Simulation summary

Within r2SCAN+SOC, titanium molybdenum aluminum nitride (TiMo2AlN4) (P3m1, #156) is found to have a ΔHf of -0.89 eV/atom. Zn on Ge's site in amorphous GeO2 was studied in hybrid DFT (HSE06) (remark: this method failed its lab check; a learned potential made the glass), where its σ of ε(-1/-2) − E_VBM over sites equals 0.43 eV and its σ of ε(0/-2) − E_VBM over sites equals 0.20 eV. zirconium tantalum selenide (ZrTaSe4) (P2/m, #10) was studied in r2SCAN+rVV10, where its ε1 at 633 nm equals 2.0 and its dielectric loss factor ε″ at 633 nm wavelength equals 11. the AlN (10−10)/CoAl (110) interface was studied in r2SCAN+rVV10 with HSE06 band edges, where its n-SBH equals 3.01 eV. Within HLE16, Ga4AlP4As (I-4m2, #119) is found to have a calculated max. energy gap near EF of 2.078 eV and a calculated E_LUMO − E_HOMO of 2.078 eV. MoMn3AlAs4 (P3m1) was studied in r2SCAN+rVV10 (remark: the magnetic order is undecided), where its max. atomic moment equals 4.24 μ_B, its Js equals 0.78 T, its abs((N_↑ − N_↓)/(N_↑ + N_↓)) at EF equals 11 % and its lowest energy among non-FM spin configurations, referenced to FM equals 0.0 meV per magnetic atom. As at the S position in hexagonal GaS (growth conditions giving the lowest defect formation energy) was studied in r2SCAN+rVV10 with HSE06 band edges, where its formation energy at the VBM for charge state 0 equals 1.41 eV and its formation energy at the VBM for charge state -1 equals 1.93 eV. Within HSE12, Cd3Pt4Ag intermetallic (I4/mmm, #139) is found to have a mean density of states in a window of roughly ±0.2 eV centred on EF of 0.229 states/eV per atom. Within r2SCAN+rVV10, the (001) surface of Ba2AlS4 (P-1) (ending in Ba over S, from the bulk band edges) is found to have a CBM depth below vacuum of 1.78 eV. the InGaAs2 (001)–W2B interface was studied in DFT (r2SCAN), where its interface energy equals 2.10 J/m². Mn at the As position in orthorhombic As2O5 (Wyckoff position 4a (0.12, 0.03, 0.28)) was studied in r2SCAN with HSE06 band edges, where its unpaired electron count at charge +2 equals 0.00, its unpaired electron count at charge +1 equals 1, its unpaired electron count at charge 0 equals 2 and its unpaired electron count at charge -1 equals 3. Within DFT (r2SCAN), rhodium zinc germanide (Rh2ZnGe) (Fm-3m, #225) is found to have a plasma frequency ωp of 5.18 eV, a vF,rms of 6.54 ×10⁵ m/s and a ρλ of 13.7 ×10⁻¹⁶ Ω m². The (0001) face of titanium nitride (Ti3N) (R-3c, #167) (top layer N, then 3 Ti and, on the other side, top layer 3 Ti, then N) was studied in DFT (r2SCAN), where its surface energy γ̄ (mean of top and bottom surfaces) equals 2.70 J/m² and its half the trace of the mean surface stress tensor (tensile positive) equals 1.0 N/m. Within r2SCAN+rVV10, platinum indium phosphide (Pt5InP) (P4/mmm, #123) is found to have a crystal density of 17.02 g/cc, an E_hull (compound itself excluded from the hull) of -26 meV/atom, a cohesive energy (E_coh) of 5.72 eV/atom and a density of states at the Fermi level of 0.17 per eV per atom. Experiment gives BaMoO3 (Pm-3m) a formation enthalpy of -289 kcal/mol (298 K). Within r2SCAN+U, barium molybdenum oxide (BaMoO3) (C2221, #20) is found to have a ΔHf of -2.57 eV/atom. Within DFT (r2SCAN), ZrAgZn10 (Pmmm) is found to have an ε1 at 633 nm of 8.6 and a dielectric loss factor ε″ at 633 nm wavelength of 24. amorphous Hf59Si23Y18 oxynitride with 24% N was studied in r2SCAN+rVV10 (remark: a learned potential made the glass; this method failed its lab check; its conductivities tend to be low), where its Allen–Feldman thermal conductivity κAF at room temperature equals 0.735 W/mK and its thermal diffusivity coefficient at room temperature equals 0.316 mm²/s. yttrium zirconium oxide (Y2ZrO3) (P-3m1, #164) was studied in LAK, where its mean density of states in a window of roughly ±0.2 eV centred on EF equals 0.378 states/eV per atom. amorphous Si0.325C0.675:H (23 at.% H, density 2.574 g/cm³) was studied in r2SCAN+rVV10 (remark: a learned potential made the glass), where its constant-volume specific heat (harmonic approximation, 500 K) equals 1.20 kJ/(kg K) and its constant-volume specific heat (harmonic approximation, 600 K) equals 1.32 kJ/(kg K). In the lab, AgInSe2 (I-42d) shows a formation enthalpy of -241.8 kJ/mol. AgInSe2 (R-3m) was studied in DFT (r2SCAN), where its ΔHf equals -0.47 eV/atom. calcium zinc aluminum silicide (Ca3ZnAl3Si2) (P-62m, #189) was studied in DFT (r2SCAN), where its intensity reflection coefficient at 450 nm equals 57 %, its intensity reflection coefficient at 550 nm equals 59 %, its intensity reflection coefficient at 633 nm equals 60 % and its intensity reflection coefficient at 650 nm equals 60 %. CaGaH5 (P21) (+3% biaxial strain in the (001) plane) was studied in SevenNet-l3i5 (machine-learned potential), where its lowest optical-branch frequency at the BZ center (negative for an imaginary mode) equals 65.43 cm-1. Measurements on KCl (Fm-3m) find a highest zone-centre phonon of 145.4 cm⁻¹. B1 KCl was studied in rev-vdW-DF2 (remark: without LO-TO splitting), where its highest-frequency Γ mode without LO–TO splitting equals 147 cm-1. Within r2SCAN+rVV10, bismuth aluminum selenide (BiAlSe2) (R-3m, #166) is found to have a bulk elastic modulus of 66 GPa.